{"formula": "LiCoF₄", "sg": "P2₁/c", "case": "-3% uniaxial strain parallel to [100]", "xc": "DFT-PBE", "remark": "not the ground state", "frequency of the lowest Γ-point optical mode (negative values denote imaginary frequencies) [cm^-1]": 73.81}
{"formula": "B2 ScAg", "sg": "Pm-3m", "xc": "DFT (LDA)", "mean atomic volume [A^3/atom]": 18.6, "experimental value": "volume = 19.86 Å³/atom (diffraction)"}
{"formula": "VNbCB", "sg": "P3m1", "xc": "DFT-PBE", "mean atomic volume [A^3/atom]": 10.6}
{"formula": "TaRuRhAl", "sg": "P4mm", "xc": "PET-OMat-S (machine-learned potential)", "Voigt–Reuss–Hill shear modulus [GPa]": 71.72, "polycrystalline Young's modulus (Hill) [GPa]": 193.2, "elastic tensor component C11 [GPa]": 285.6, "elastic tensor component C12 [GPa]": 148.7, "elastic tensor component C13 [GPa]": 188.8, "elastic tensor component C33 [GPa]": 266.3}
{"formula": "Sr₄Te₃S", "sg": "Pm-3m", "xc": "PET-OMAD-S (machine-learned potential)", "formation energy per atom [eV/atom]": -1.79}
{"formula": "α-trilithium hexahydroaluminate", "xc": "DFT-r2SCAN", "calculated VBM–CBM gap [eV]": 4.22}
{"formula": "copper(II) hydroxyfluoride (Cu(OH)F)", "sg": "P2₁/c", "xc": "DFT-HSE06", "calculated VBM–CBM gap [eV]": 3.75}
{"formula": "FeCoP", "sg": "F-43m", "case": "transition: Curie", "xc": "PBE force theorem, mean field", "mean-field TC from force-theorem exchange parameters [K]": 1051}
{"formula": "SbF3", "sg": "Pnma", "xc": "the Bethe-Salpeter equation (on r2SCAN's bands)", "Eb^BSE (lowest singlet exciton) [eV]": 1.142, "splitting between the lowest singlet and the lowest bright exciton [meV]": 225, "total oscillator strength of the lowest bright exciton [per nm³]": 9.86, "oscillator strength f of the lowest-energy bright exciton, maximized over light polarization [per nm³]": 29.6, "ΔEST [meV]": 1162.1}
{"formula": "NaMgAs", "sg": "P4/nmm", "xc": "DFT-HSE06", "electronic dielectric constant": 6.84, "frequency of the softest optical mode at the Brillouin-zone center [cm^-1]": 79, "highest zone-centre vibrational frequency including the LO shift [cm^-1]": 320}
{"formula": "W₃Re", "sg": "P4₂/mmc", "xc": "DFT-PBEsol", "elastic tensor component C33 [GPa]": 608.0, "elastic tensor component C44 [GPa]": 107.5, "Poisson's ratio (Hill)": 0.316, "aggregate compressional wave velocity VP [km/s]": 5.134, "speed of sound (shear waves, polycrystal) [km/s]": 2.664, "Debye temperature ΘD from the average sound velocity [K]": 355.1, "experimental value": "W0.75Re0.25 (alloy, A2 (bcc), Im-3m): Debye temperature = 351 K (calorimetric, low-temperature limit)"}
{"formula": "zinc-blende boron monophosphide", "sg": "F-43m", "case": "+1.5% uniaxial strain parallel to [111]", "xc": "HSE06@PBE", "calculated VBM–CBM gap [eV]": 1.93, "experimental value": "unstrained BP (zinc blende, F-43m): band gap = 2.0 eV"}
{"formula": "AlB2-type lutetium diboride", "xc": "DFT-PBEsol", "density of states within about 0.2 eV of the Fermi energy [states/eV per atom]": 0.288, "avg. Fermi velocity vF [10⁵ m/s]": 6.907, "Voigt–Reuss–Hill shear modulus [GPa]": 185.8, "polycrystalline Young's modulus (Hill) [GPa]": 419.0, "elastic tensor component C11 [GPa]": 453.1, "elastic tensor component C12 [GPa]": 46.76}
{"formula": "CsCeCuS₃", "sg": "Cmcm", "xc": "DFT-HSE06", "calculated VBM–CBM gap [eV]": 1.76}
{"formula": "LiZrCu4", "sg": "F-43m", "xc": "DFT-r2SCAN", "formation energy per atom [eV/atom]": -0.10}
{"formula": "K₂NaFeO₂", "sg": "P4₂/mnm", "xc": "DFT-r2SCAN", "formation energy per atom [eV/atom]": -1.23}